| formula | symmetry | theory | B0 [GPa] | observed |
|---|---|---|---|---|
| Ru₇SnO₁₆ | Cmmm | r2SCAN | 253 | - |
| fluorite cadmium fluoride | Fm3̄m | optB88-vdW | 103 | bulk modulus 100.53 GPa (fluorite, 295 K, isothermal, ultrasonic pulse) |
| Y2GeO2 | I4/mmm | r²SCAN+rVV10 | 74 | - |
| GaPd₅Y | P4/mmm | r2SCAN | 140 | - |
| InSbSe₂ | R3̄m | r²SCAN+rVV10 | 44 | - |
| Sn₂RhRu₃Fe₂ | Pn3̄m | r2SCAN | 216 | - |
| GaNi₃Ba₂ | Pmm2 | r2SCAN | 55 | - |
| ZrScAs₂ | I4₁/amd | r2SCAN | 110 | - |
| SnAuF | C2 | r2SCAN | 58 | - |
| InYK₂O₄ | P2/m | PBEsol | 90 | - |
| Fe3PtNi4 | Pmmm | PET-OMat-S (machine-learned potential) | 174 | - |
| BiIn₂Na | P4/mmm | r2SCAN | 37 | - |
| FeMn₃S₆ | P1 | r2SCAN | 66 | - |
| U₃K₂Te₄O₁₈ | P1̄ | r2SCAN | 42 | - |
| face-centered cubic gold | - | BEEF-vdW | 114 | bulk modulus 167 GPa |
| C₁₂H₁₃CdNO₆S₂ | P2₁ | r²SCAN+rVV10 | 15 | - |
| SnZnSr₂N | P2₁/m | r²SCAN+rVV10 | 48 | - |
| titanium disulfide (TiS₂) | Pa3̄ | rev-vdW-DF2 | 108 | TiS2 (P-3m1): bulk modulus 45.9 GPa (by x-ray diffraction under pressure) |
| HfMnO₃ | R3̄ | r²SCAN+U | 161 | - |
| InZr₄Mg | Cmmm | r2SCAN | 81 | - |
| LaBaON | Pmc2₁ | r2SCAN | 57 | - |
| TaMnCoAl | F-43m | r2SCAN | 228 | - |
| HfMnCuSe₄ | Imma | r2SCAN | 70 | - |
| MgCd3S4 | Pmn21 | r²SCAN+rVV10 | 62 | - |